Crystal; Symmetry; Case; Theory; Volume per atom [Å3/atom]; measured
YCuZnAs₂ (yttrium copper zinc arsenide); P3m1; -; r²SCAN; 19.5; -
HfTiFe3Ga; R3m; -; r²SCAN; 14.2; -
La₂NiLiGe₄ (lanthanum nickel lithium germanide); Amm2; -; r²SCAN; 19.9; -
Ni₂Al₉ intermetallic; P2₁/c; -; r²SCAN; 14.8; -
hexagonal La2O3; P-3m1; -; HSE06+D3; 15.8; La2O3 (Ia-3): volume = 18.62 Å³/atom (diffraction)
VRhPdAu; P4mm; -; r²SCAN; 15.0; -
V₃ZnN (vanadium zinc nitride); R3̄m; -; r²SCAN; 12.3; -
Ga₂ZnSnN₄ (gallium zinc tin nitride); Pm; -; GGA-PBEsol; 12.4; -
Y₅B (yttrium boride); P2/c; -; r²SCAN; 28.7; -
Sm2Al3Ge4; Cmce; -; r²SCAN; 19.7; -
TaCr₂Mo₈ intermetallic; C2/m; -; r²SCAN; 15.1; -
CsAlSe₃ (cesium aluminum selenide); Cc; -; r²SCAN; 33.9; -
iridium tetrafluoride (IrF₄); Fdd2; -; r²SCAN; 12.8; -
LaCaNO; R3m; -; r²SCAN; 16.6; -
Cs4CuAuAs2; C2/m; -; r2SCAN+rVV10; 34.4; -
C₁₄H₁₃BrHgI₂N₄; P1̄; -; r2SCAN+rVV10; 12.8; -
AlGa₄SbAs₄; R3m; -; HSE; 24.1; -
rock salt yttrium monoselenide; Fm3̄m; -0.8% uniaxial deformation along [001]; M06-SX; 23.7; unstrained YSe (Fm-3m): volume = 23.76 Å³/atom (diffraction)
RbAu₃S₂ (rubidium gold sulfide); P3̄m1; -; GGA-PBEsol; 26.9; -
strontium nitride bromide (Sr₂NBr); P6₃/mmc; -; r2SCAN+rVV10; 24.2; Sr2NBr (R-3m): volume = 24.37 Å³/atom (diffraction)
InGaBP3; Cm; -; r²SCAN; 18.6; -
Fe8S4TeSe3; I4mm; +1.2% uniaxial strain along [100]; r2SCAN+D3(BJ); 17.4; -
La₅Sn₃ intermetallic; P6₃/mcm; non-spin-polarized; r²SCAN; 34.7; -
CsGe₄Nb₁₆Te₁₆; P4/m; -; r2SCAN+rVV10; 28.8; -